First-principles data

compound & symmetry & system & theory & remark & energy of formation [eV per atom] & experiment \\
\hline
SiSe & Cmc21 & - & r²SCAN+rVV10 & - & -0.33 & - \\
BaCaMg$_{4}$As$_{4}$ & Cmmm & - & DFT (PBEsol) & - & -0.83 & - \\
PdSe & P4$_{2}$/mbc & - & B3LYP & - & -0.46 & - \\
AgCuO2 & Pmna & - & MACE-MPA-0 (machine-learned potential) & - & -0.48 & - \\
cubic Dy$_{2}$O$_{3}$ & - & - & DFT (PBEsol) & - & -3.66 & formation enthalpy = -446.8 kcal/mol (298 K) \\
Fe$_{6}$Co$_{3}$Pt$_{2}$Ni & P4mm & - & rVV10 & doubtful: it includes the strain energy of another functional's geometry & -0.02 & - \\
In$_{2}$AlSbAs$_{2}$ & Cm & - & r2SCAN meta-GGA & - & -0.38 & - \\
HgZn$_{5}$Se$_{4}$Te$_{2}$ & P31m & - & r²SCAN+D3(BJ) & doubtful: it includes the strain energy of another functional's geometry & -0.63 & - \\
La$_{4}$C$_{7}$ & P2$_{1}$/c & - & r2SCAN meta-GGA & - & -0.31 & - \\
Cr & Im-3m & no spin & r2SCAN meta-GGA & - & 0.26 & - \\
TaNiSi4 & R-3m & - & SCAN+rVV10 & - & -0.18 & - \\
C14H14CdN6O3S2 & C2/c & - & r²SCAN+rVV10 & - & -0.22 & - \\
InSnI$_{3}$ & C2/m & - & PET-MAD-S 1.6 (machine-learned potential) & - & -0.66 & - \\
ScPt$_{2}$Sn & Cmcm & - & r2SCAN meta-GGA & - & -0.99 & - \\
Pd(O$_{2}$)Cl$_{2}$ & P$\bar{1}$ & - & r²SCAN+rVV10 & - & -0.42 & - \\
InAl3P3Sb & P3m1 & - & LAK & - & -0.47 & - \\
V$_{2}$SiO$_{5}$ & Fddd & - & r²SCAN+U & - & -2.75 & - \\
Sc4CoPt2 & R-3m & - & r2SCAN meta-GGA & - & -0.91 & - \\
HgCdTe2 & Pbam & - & HSE06+D3 & - & -0.31 & - \\
MgGa$_{2}$Se$_{2}$Te$_{2}$ & C2 & - & DFT-LDA & - & -0.60 & - \\
Nb$_{4}$Pd$_{3}$ & P6/mmm & - & DFT-LDA & - & -0.22 & - \\
CuAgSb & P4/nmm & - & r2SCAN meta-GGA & - & 0.12 & - \\
LaRhAs & P$\bar{6}$m2 & - & r2SCAN meta-GGA & - & -1.26 & - \\
orthorhombic BaBr$_{2}$ & Pnma & - & DFT-LDA & - & -2.28 & formation enthalpy = -757.2 kJ/mol (quoted from a thermochemical compilation) \\
YFeGe$_{3}$ & Cmmm & - & r2SCAN meta-GGA & - & -0.38 & - \\
L10 PtZn & - & - & r2SCAN meta-GGA & - & -0.59 & - \\
B1 HoN & - & - & rev-vdW-DF2 & - & -1.94 & formation enthalpy = -356 kJ/mol, or -1.84 eV/atom (rock salt) \\
Nb$_{2}$Mn$_{4}$Zn$_{3}$C$_{3}$ & C2/c & - & r2SCAN meta-GGA & - & -0.24 & - \\
Ga4N2PAs & R3m & - & MACE-MPA-0 (machine-learned potential) & - & -0.18 & - \\
Ge$_{3}$Sn$_{4}$C$_{3}$ & R3m & - & BLYP & doubtful: it includes the strain energy of another functional's geometry & 0.71 & - \\
BaSrAl2F10 & C2 & - & rSCAN & doubtful: it includes the strain energy of another functional's geometry & -4.03 & - \\
Cs$_{2}$TeO$_{4}$ & Pnma & - & r²SCANh & - & -1.51 & - \\